Calculated properties

Q: What does r2SCAN+rVV10 give for C24H22I6S6 in P-1, No. 2?
A: The electron effective mass at 11° from [110] is 3.3 m_e, the electron effective mass at 17° from [011] is 14 m_e and the electron effective mass at 27° from the normal to the bc plane is 29 m_e.

Q: What does DFT-PBEsol give for La4ZrN5 in I4?
A: The compression modulus is 132 GPa.

Q: What does r2SCAN+U give for SrEuW4O12 in Pmm2?
A: The m(Eu) is 6.67 Bohr magnetons.

Task: estimate the DFT (r2SCAN) result for ottemannite ditin trisulfide (-0.5% (001) biaxial strain).
Answer: calculated E_gap 0.8 eV
In the lab, unstrained Sn2S3 (Pnma) shows a band gap of 1.09 eV.

Task: estimate the DFT (r2SCAN) result for Fe7 Mn2 Si3 in P-1, No. 2.
Answer: maximum local moment m_max 2.75 Bohr magnetons, net magnetization 1.87 T, absolute value of the spin polarization at E_F 6 % and energetic preference for ferromagnetism over the lowest-lying alternative ordering 13 meV per magnetic atom

Q: What does r2SCAN+rVV10 with HSE06 band edges give for Al on Ge's site in LaInGeS4 in P21?
A: The unpaired electron number in the q = +1 state is 0.00, the unpaired electron number in the q = 0 state is 1 and the unpaired electron number in the q = -1 state is 0.00.

Task: estimate the DFT (LDA) result for SiC (carborundum) in P3m1, No. 156 (uniaxial strain ∥ [1-100]: -1%).
Answer: atomic volume 10 Å³/atom
Experimentally, unstrained SiC (27-layer polytype, R3m) has a volume of 10.34 Å³/atom (diffraction).

Q: What does DFT (r2SCAN) give for ScZr6Rh2 in C2/m?
A: The ε″ (interband, 3 eV) is 14 and the ε″ (interband, 5 eV) is 10.

Q: What does DFT (r2SCAN) give for Cd1 Hg2 S3 in Cc, No. 9?
A: The directionally averaged hole effective mass (harmonic mean) is 0.121 m_e and the median photon energy of the optical transitions is 3.932 eV.

Q: What does r2SCAN+rVV10 give for Au1 Lu1 S2 in P63/mmc, No. 194?
A: The calculated smallest direct band-gap energy E_g,dir is 1.94 eV and the calculated energy gap including spin-orbit interaction is 1.58 eV.

Task: estimate the DFT (r2SCAN) result for a neutral Mo vacancy (V_Mo) in Al5 Mo1 in P6322, No. 182 (Mo-rich).
Answer: formation energy of the unrelaxed defect 3.54 eV and ΔM_net 0.0 Bohr magnetons

Task: estimate the DFT (r2SCAN) result for an As-on-O substitution (As_O) (6-fold site) in Cu2 O3 Sr1 in Pmmn, No. 59 (1/24 substitution).
Answer: substitution energy 5.9 eV